Formula, Symmetry, System, Method, Remark, ω_max(Γ) [cm^-1], observed
TeAsCl, P6_3mc, -, rVV10, without LO-TO splitting, 245, -
Sr6Ni5O15, R32, -, r2SCAN+U, without LO-TO splitting, 680, -
SbAl3P4, P3m1, -, PET-OMat-S (machine-learned potential), without LO-TO splitting, 435, -
CaMnTi(PO4)3, Cc, -, r2SCAN+U, without LO-TO splitting, 1197, -
Ba3Ti2Te6, I4/mmm, -, MACE-MPA-0 (machine-learned potential), without LO-TO splitting, 203, -
In4AlPSb4, I-4m2, -, DFT (r2SCAN), without LO-TO splitting, 317, -
LaCaCu2Ga2, P-3m1, -, PET-OMAD-S (machine-learned potential), doubtful: it relaxed to a cell whose proportions differ from the given one's by over 8%; without LO-TO splitting, 184, -
In3GaN4, P-43m, -, DFT (r2SCAN), without LO-TO splitting, 612, -
BaW2O6, C2/m, -, PET-MAD-S 1.6 (machine-learned potential), without LO-TO splitting, 765, -
CoFeB2, Amm2, -, hybrid DFT (HSE06), doubtful; without LO-TO splitting, 789, -
SrAgGe2O6, C2/c, -, DFT (r2SCAN), has imaginary modes; without LO-TO splitting, 863, -
MgAl2HfO6, R3, using the MgSc2HfO6 cell parameters, DFT-PBEsol, without LO-TO splitting, 589, -
InSnCu4, F-43m, using the InNbCu4 cell parameters, HISS, without LO-TO splitting, 312, -
In4P3As, Pmm2, -, GFN1-xTB (tight binding), without LO-TO splitting, 341, -
Nd4Si3S12, R3c, -, DFT (r2SCAN), without LO-TO splitting, 560, -
CuAl, Pm-3m, +1.6% biaxial strain in the (001) plane, DFT-PBEsol, without LO-TO splitting, 259, -
CdSnS2, P6_3mc, -, PET-MAD-S 1.6 (machine-learned potential), without LO-TO splitting, 307, -
NiPtSn2, P-3m1, using the NiPtBi2 cell parameters, hybrid DFT (HSE06), without LO-TO splitting, 195, -
ScYPt2, P4/mmm, -, DFT-PBEsol, without LO-TO splitting, 258, -
Ba3NiON2, P4/mmm, -, DFT (r2SCAN), without LO-TO splitting, 745, -
SrInAlGe2, P3m1, -, DFT-PBEsol, without LO-TO splitting, 262, -
hexagonal zinc(II) selenide, -, -, r2SCAN+D4, without LO-TO splitting, 218, "ZnSe (zincblende, F-43m): highest zone-centre phonon 207 cm⁻¹ (Raman scattering)"
Ag2MnF8, C2/m, -, r2SCAN+U, has imaginary modes; without LO-TO splitting, 587, -
2H-lanthanum dibromide, -, -, r2SCAN+rVV10, without LO-TO splitting, 199, -